## rutile GeO2
first-order quasi-harmonic phonons in HSE06 (with r2SCAN's k-mesh correction) results
volume at 300 K with vibrations by HSE06: 9.36 Å³ per atom
share of the positive part of the expansion at 300 K that modes with a negative Grüneisen parameter cancel, by HSE06: 0.00 %
thermal expansion along a at 300 K by HSE06: 6.9 10⁻⁶/K
thermal expansion along b at 300 K by HSE06: 6.9 10⁻⁶/K
thermal expansion along c at 300 K by HSE06: 1.7 10⁻⁶/K
lowest thermal expansion in any direction at 300 K by HSE06: 1.7 10⁻⁶/K
expt.: volume = 9.21 Å³/atom (diffraction), linear thermal expansion coefficient = 7.01 10⁻⁶/K (tetragonal, in the basal plane, 300 K), linear thermal expansion coefficient = 1.61 10⁻⁶/K (tetragonal, along c, 300 K)